With DFT (r2SCAN), we obtain for monoclinic iron platinum phosphide Fe3PtP4 in Pm a total spin magnetic moment with spin-orbit coupling of 0.51 μB per formula unit. With mBEEF, we obtain for tetragonal Ba8Ge2AsP in I4/mmm a formation energy from the elements of -0.78 eV atom⁻¹. Calculations on rhombohedral antimony triiodide with r2SCAN+rVV10 yield a lattice vibrational free energy at 50 K of 12 meV/atom, a lattice vibrational free energy at 100 K of 1 meV/atom, a lattice vibrational free energy at 200 K of -37 meV/atom, a lattice vibrational free energy at 298 K of -87 meV/atom, a lattice vibrational free energy at 600 K of -284 meV/atom and a lattice vibrational free energy at 1000 K of -606 meV/atom. Calculations on CsMnZr6I14 in Cmce with r2SCAN+rVV10 yield an energy offset between the first and second valence bands of 0.00 eV. With r2SCAN+U, we obtain for monoclinic Cu2CoSeO6 in C2/c an average net Bader charge per Cu atom of 1.23 e, an average net Bader charge per Co atom of 1.42 e, an average net Bader charge per Se atom of 2.78 e and an average net Bader charge per O atom of -1.11 e. With r2SCAN+rVV10 with HSE06 band edges, we obtain for the ZnO2H2 (010)/HfS2 (0001) heterointerface a valence band step from HfS2 to ZnO2H2 of -0.59 eV and a conduction band step from HfS2 to ZnO2H2 of 2.48 eV. Calculations on triclinic MgHg2Cd8TcS12 in P1 with r2SCAN+rVV10 yield a magnetic moment of 0.00 Bohr magnetons per atom. Calculations on cubic gallium trifluoride in Pm-3m with DFT (r2SCAN) yield a convex hull distance ΔE_hull of 29 meV/atom, an E_coh per atom of 4.24 eV atom⁻¹ and a density of 3.96 g/cm³. Experimentally, GaF3 (R-3c) has a cohesive energy of 4.35 eV per atom (heats of formation). Experimentally, GaF3 (trigonal, R-3c) has a density of 4.47 g/cm³ (heated in F2 at 630 C). With hybrid DFT (HSE06), we obtain for trigonal potassium iron osmium oxide K3FeOs2O9 in P-3m1 a calculated electronic band gap of 0.00 eV. Calculations on p-type transport in gray tin (tin) with r2SCAN+SOC (remark: The undoped crystal's own electrons and holes change the coefficient by 10 μV/K or more up to 10¹⁹ per cm³ at 300 K, up to 10²⁰ at 600 K and up to 10²⁰ at 900 K, and the second set's often at heavier doping and lower temperature too. Those values, of which some even have their sign reversed, hang on the overlap, and on giving electrons and holes the same relaxation time. r2SCAN can close a real gap. HSE06 gives these bands no gap) yield a Seebeck coefficient (1e+18 cm⁻³ doping, 600 K) of -86 μV K⁻¹, a Seebeck coefficient (1e+19 cm⁻³ doping, 600 K) of -78 μV K⁻¹, a Seebeck coefficient (1e+20 cm⁻³ doping, 600 K) of 39 μV K⁻¹ and a Seebeck coefficient (1e+21 cm⁻³ doping, 600 K) of 48 μV K⁻¹. With DFT (r2SCAN), we obtain for orthorhombic Ba-Cu-Ga compound Ba2Cu5Ga4 in Fmmm an average net Bader charge per Ba atom of 1.22 e, an average net Bader charge per Cu atom of -0.36 e and an average net Bader charge per Ga atom of -0.17 e. Calculations on CdTlN3O6 in R3 with DFT (r2SCAN) yield a volume of 13.9 A^3/atom. Experiment gives it a volume of 14.07 Å³/atom (diffraction). With DFT-PBEsol, we obtain for Li2SrI4 in C2/m a calculated lowest direct band-gap energy E_dir of 3.965 eV. With DFT (r2SCAN), we obtain for tetragonal Mg-Ir-Zn-Ga compound MgIr4Zn2Ga in P4/mmm a total DOS at the Fermi energy calculated with SOC of 0.47 per eV per atom. Calculations on triclinic Mn3GeS7 in P1 with r2SCAN+rVV10 yield a bulk modulus K of 30 GPa. With r2SCAN+rVV10 shifted to the HSE06 gap, we obtain for C30H24O4P2 in P-1 an E_onset (direct absorption, α = 1/μm) of 4.86 eV, a calculated energy difference ΔE (absorption onset minus band gap) of 0.05 eV, an E_onset (direct absorption, α = 10/μm) of 5.10 eV, a 589 nm absorption coefficient due to k-conserving transitions of 0.00 per μm and a photovoltaic efficiency limit of a 0.5 μm film from direct optical transitions of 0.0 %. With DFT (r2SCAN), we obtain for Nb2RuB2 in P4/mbm a density of states at the Fermi level of 0.48 per eV per atom. Calculations on orthorhombic potassium sodium magnesium hydride KNaMgH4 in Cmcm with r2SCAN shifted to the HSE06 gap yield a refractive index na at 589 nm of 1.76, a refractive index at 589 nm for light polarized along b of 1.77 and a refractive index n in the crystallographic c direction at λ = 589 nm of 1.76. Calculations on tetragonal calcium platinum bismuth phosphide CaPt7Bi2P2 in I4/mmm with DFT (r2SCAN) yield an ε2 at 3 eV excluding the intraband (Drude) term of 13 and an ε2 at 5 eV excluding the intraband (Drude) term of 6.3. With r2SCAN+U, we obtain for monoclinic lanthanum cobalt chromium oxide La2CoCrO6 in P2_1/c (at 300 K) a phonon frequency at which cumulative κ_lat reaches 50% of the total of 59 1/cm and a phonon frequency at which cumulative κ_lat reaches 90% of the total of 257 1/cm. Calculations on a (110) film of FeSi2 (about 8 Å thick, with Cr for the outermost Fe) with DFT (r2SCAN) yield a magnetic moment of 0.66 Bohr magnetons per atom. With r2SCAN+rVV10, we obtain for rhombohedral yttrium indium selenide YInSe2 in R-3m a bulk-to-shear modulus ratio of 1.70, a longitudinal sound velocity vL of 3.78 km s⁻¹, a S-wave velocity VS of 2.17 km s⁻¹, a mean acoustic wave velocity of 2.41 km s⁻¹, a Debye temperature TD of 236 K and a minimum lattice thermal conductivity of 0.49 W m⁻¹ K⁻¹. With DFT (r2SCAN), we obtain for TiTa5W2 in I4/mmm an absorption cross section per unit volume of a small sphere in water from 400 to 700 nm of 14 μm²/μm³ and an absorption cross section per unit volume of a small sphere in water from 700 to 1350 nm of 5.5 μm²/μm³. With G0W0 from r2SCAN (with r2SCAN's spin-orbit coupling added), we obtain for PtS in P42/mmc a smallest direct bandgap in single-shot GW (G₀W₀) with spin–orbit effects of 1.36 eV and a calculated direct QP gap minus fundamental QP gap (G_0W_0, SOC included) of 0.02 eV. With r2SCAN+rVV10, we obtain for a cadmium-for-zinc substitution (14-fold site) in monoclinic La-Pd-Zn compound LaPd4Zn8 in C2/m (1 in 16) an electronic density of states near the Fermi level (within about 0.4 eV) of 0.424 states/eV per atom. Calculations on monoclinic lithium magnesium alanate in P2_1/c with r2SCAN+SOC yield a r2SCAN gap with SOC of 5.56 eV. With hybrid DFT (HSE06), we obtain for Sr2MnWO6 in P21/c a highest Mn on-site moment magnitude within atom-centered spheres of 4.22 μ_B. In the lab, it shows an ordered moment of 4.54 μB (for Mn, 2.4 K, neutron powder diffraction). Calculations on hexagonal Y-Fe-Bi compound Y6FeBi2 in P-62m with DFT (r2SCAN) yield an average formation energy E_f for a vacancy set of 1.37 eV. With r2SCAN+U+rVV10, we obtain for LiMnInI4 in P21/m a main component Vzz of the EFG tensor at Li of -0.058 ×10²¹ V/m², an electric field gradient asymmetry η at the lithium nucleus of 0.02, a magnitude of CQ(Li) of 0.056 MHz, a highest Li NQR frequency of 0.028 MHz, a main component Vzz of the EFG tensor at Mn of -2.67 ×10²¹ V/m² and an electric field gradient asymmetry η at the manganese nucleus of 0.11. With HSE06+SOC, we obtain for p-type transport in monoclinic magnesium beryllium sulfide MgBe2S3 in Cc a largest ratio of power factor to scattering time at room temperature of 16 ×10¹⁰ W/(m K² s), a largest ratio of power factor to scattering time at 600 K of 43 ×10¹⁰ W/(m K² s) and a largest ratio of power factor to scattering time at 900 K of 64 ×10¹⁰ W/(m K² s). With r2SCAN+rVV10, we obtain for tetragonal Cs2PbCl2F2 in I4/mmm a dNN(Pb–F) of 2.43 angstrom, a dNN(Pb–Cl) of 2.89 angstrom and a dNN(Cs–F) of 3.30 angstrom. Calculations on monoclinic Hg3As4O8 in P2_1/c with r2SCAN+rVV10 yield a formation energy from the elements of -0.97 eV atom⁻¹.